Simulation summary

| crystal | space group | system | theory | result | experiment |
|---|---|---|---|---|---|
| tetragonal KSrPd2H4 | P4/mmm, tetragonal | - | r2SCAN | mean atomic volume 14.0 A^3/atom | - |
| tetragonal AlCu | P4/nmm, tetragonal | - | r2SCAN | mean atomic volume 13.3 A^3/atom | AlCu (C2/m): volume 14.03 Å³/atom (diffraction) |
| monoclinic Rb2TlSn3F9 | Pm, monoclinic | - | r2SCAN | magnetic moment per atom 0.00 Bohr magnetons per atom | - |
| skippenite (Bi2Se2Te) | R-3m | sheet, 3 layers | PBE+D3(BJ) | cleavage energy Ecl 0.43 J/m^2 | - |
| BaLaSbO | P4/nmm | - | r²SCAN+rVV10 | density 6.00 g/cm^3; decomposition energy (negative if stable) 58 meV per atom; cohesive energy of the solid 5.34 eV per atom; density of states at the Fermi energy 0.15 per eV per atom | - |
| hexagonal close-packed yttrium | - | +1.5% biaxial strain in the (0001) plane | PET-OMat-S (machine-learned potential) | lowest ω_opt(Γ) (< 0 if imaginary) 82.16 cm⁻¹ | - |
| cubic RbPdCrF6 | F-43m, cubic | - | the learned potential PET-OMATPES, at its own relaxed structure and not DFT's | V0 (MLIP-relaxed structure) 15.25 A^3/atom; MLFF-predicted E_form after MLFF relaxation -2.549 eV per atom; MLIP energy above competing phases (MLIP-relaxed structures) 44 meV per atom | - |
| rhombohedral ordered Mg0.75Zn0.25O | R-3m, rhombohedral | (11-20) slab, 7.6 Å film | PBE | surface ionization energy 4.65 eV | - |